Calculated properties

MnSb<sub>4</sub>SeS<sub>6</sub> (C2/m) by r2SCAN+rVV10 → volume per atom 24 Å³ per atom
Cs<sub>2</sub>LiMgInSn<sub>3</sub> (C2/m) by r²SCAN → volume per atom 39 Å³ per atom
CoGa3 (P42/mnm) by vdW-DF2 → volume per atom 18 Å³ per atom [lab value: volume 15.60 Å³/atom (diffraction)]
AlBP<sub>2</sub> (Pmc2<sub>1</sub>) by PET-OMAD-S (machine-learned potential) → volume per atom 16 Å³ per atom